According to r²SCAN, AgRhMg₅ (P4/mmm) has an unscreened Drude plasma frequency ħω_p of 6.18 eV, a lowest principal unscreened plasma frequency of 5.77 eV, a lowest plasmon energy of 10.82 eV, a localized surface plasmon resonance quality factor −ε1/ε2 at 633 nm of 1.1, a solar absorptance αs (opaque) of 25 % and a light transmittance τv of a 10 nm layer of 35 %.
At the r²SCAN level, C on Al's site next to Ti on Al's site in α-Al2O3 (R-3c) (remark: C_Al–Ti_Al(-1) has rearranged away from the named sites; C_Al–Ti_Al(-3) has rearranged away from the named sites) shows a trap level Et − Ev (−/3−) of 5.00 eV.
According to r²SCAN+U, Sr2MnGe2O7 (P-421m) has a rate of change of the top mode's frequency with pressure of 9.0 cm-1/GPa, a γi of the highest-frequency mode of 0.84, a smallest Gruneisen parameter of phonon modes at 50 cm-1 and above of 0.0 and a bulk modulus B of 80 GPa.
According to r²SCAN, Sn₄IrMg (I4/mcm) has a wavelength of the reflectance dip of 500 nm and a reflectance R(λ_dip) of 57 %.
At the r²SCAN+D3(BJ) level, TiZrHfTe₃S₃ (P1) shows an enthalpy of formation of -1.3 eV/atom.
Experimentally, SnBa2O4 (I4/mmm) has a volume of 16.17 Å³/atom (diffraction). At the GGA-PBEsol level, K2NiF4-type SnBa₂O₄ shows an atomic volume of 16 Å^3/atom.
At the HSE level, Pd₃W (I4/mmm) (-1% axial strain in the [110] direction) shows an average DOS within approximately ±0.2 eV of the Fermi level of 0.478 states/eV per atom, an average vF of 5.392 10⁵ m/s, an E(ε) − E(0) of 1.393 meV atom⁻¹ and a σ_uniaxial (tensile > 0) of -3.139 GPa.
According to r²SCAN, SnCd₄SiO₈ (P2/m) has a directionally averaged hole effective mass (harmonic mean) of 5.668 m_0.
At the r²SCAN level, Rh₅HfGe (P4/mmm) shows a real part of the dielectric constant at a wavelength of 633 nm of -1.7 and an imaginary relative permittivity (2nk) at 633 nm of 18.
According to HISS, InAg₂Y (I4/mmm) has a theoretical bandgap of 0.0 eV.
Experimentally, Li2SiO3 (Cmc21) has a refractive index of 1.587 (at 589 nm, in the basal plane) and a refractive index of 1.599 (at 589 nm, along c). At the r²SCAN level, Li₂SiO₃ (Cmc2₁) shows a refractive index na (E ∥ a) of 1.592, a refractive index for light polarized along the b axis of 1.594 and a refractive index for light polarized along the c axis of 1.615.
At the r²SCAN level, DyAsO₄ (I4₁/amd) shows a shear modulus of 61.7 GPa, an E of 162 GPa, a Poisson's ratio (μ) of 0.31, a theoretical density of 6.39 g/cc, a bulk modulus −V(∂P/∂V) of 143 GPa and a universal anisotropy index A^U of 2.2.
At the r²SCAN level, a CoHfSi(101) slab (Pnma) (Hf₂Si-terminated, with Co beneath) shows a local moment on the cobalt atoms nearest the surface of 0.28 Bohr magnetons.
At the r²SCAN+rVV10 level, PuScCl₅ (C2/c) shows a CBM effective mass of 4.20 m_0.
According to HSE, Sb at the Ge position in Hf₄GeC₂Bi (P6̄m2) (sublattice concentration 1/4) has an average DOS within approximately ±0.4 eV of the Fermi level of 0.352 states/eV per atom.
According to r²SCAN, Zr₃As₂ (Pnma) has a plasma frequency of 2.06 eV, a Fermi-surface rms average of vF of 2.48 ×10⁵ m/s, a λ × ρ0 of 32.3 ×10⁻¹⁶ Ω m², a minimum plasma frequency of 1.68 eV, a highest plasma frequency ωp in any direction of 2.43 eV and a ρλ product along the best axis of 26.9 ×10⁻¹⁶ Ω m².